Calculated properties

## NdPtAl (Pnma)
r2SCAN results
electron–phonon coupling constant λ: 0.58
percentage of the electron-phonon coupling constant λ from the three lowest branches: 28 %
Tc (superconducting, no 4f moments): 1.5 K
Tc (anisotropic gap, no 4f moments): 1.5 K
McMillan Tc neglecting 4f magnetic moments: 1.7 K
Tc (Allen-Dynes, no 4f moments): 1.7 K

## Ba5Al5Sn (P-6m2)
PBEsol+SOC results
electron–phonon coupling constant λ: 0.35
percentage of the electron-phonon coupling constant λ from the three lowest branches: 15 %
SC transition temperature (Tc): 0.00 K
Tc^aniso: 0.00 K
phonon-enhanced Sommerfeld coefficient: 12 mJ/(K² mol of formula units)
N(EF) for both spins: 0.34 per eV per atom

## FeB-type zirconium monosilicide
r2SCAN results
electron–phonon coupling constant λ: 0.15
percentage of the electron-phonon coupling constant λ from the three lowest branches: 15 %
SC transition temperature (Tc): 0.00 K
Tc^aniso: 0.00 K
phonon-enhanced Sommerfeld coefficient: 1.2 mJ/(K² mol of formula units)
N(EF) for both spins: 0.22 per eV per atom

## Heusler Rh2MnSn (Fm-3m)
PBEsol results
electron-phonon coupling strength in the minority spin channel: 0.19
transport e-ph coupling strength of minority-spin electrons: 0.20

## L12 Pt3Zn
r2SCAN results
electron–phonon coupling constant λ: 0.55
percentage of the electron-phonon coupling constant λ from the three lowest branches: 42 %
SC transition temperature (Tc): 1.4 K
Tc^aniso: 1.8 K
Tc^McMillan: 1.5 K
Allen-Dynes superconducting critical temperature: 1.6 K

## ordered Hf0.5Ti0.5N (P4/mmm)
r2SCAN results
electron–phonon coupling constant λ: 1.03
percentage of the electron-phonon coupling constant λ from the three lowest branches: 49 %
SC transition temperature (Tc): 16 K
Tc^aniso: 18 K
Tc^McMillan: 17 K
Allen-Dynes superconducting critical temperature: 18 K

## TiTc (Pm-3m)
r2SCAN results
electron–phonon coupling constant λ: 0.45
percentage of the electron-phonon coupling constant λ from the three lowest branches: 63 %
SC transition temperature (Tc): 0.88 K
Tc^aniso: 0.98 K
Tc^McMillan: 1.0 K
Allen-Dynes superconducting critical temperature: 1.0 K

## SrPt4Ge12 (Im-3)
PBEsol+SOC results
electron–phonon coupling constant λ: 0.83
percentage of the electron-phonon coupling constant λ from the three lowest branches: 22 %
SC transition temperature (Tc): 4.8 K
Tc^aniso: 4.9 K
Tc^McMillan: 5.3 K
Allen-Dynes superconducting critical temperature: 5.5 K
measured: electron–phonon coupling constant = 0.7 (polycrystal, by McMillan's formula, McMillan formula from Tc and calorimetric Debye temperature), superconducting temperature = 5.1 K (filled skutterudite)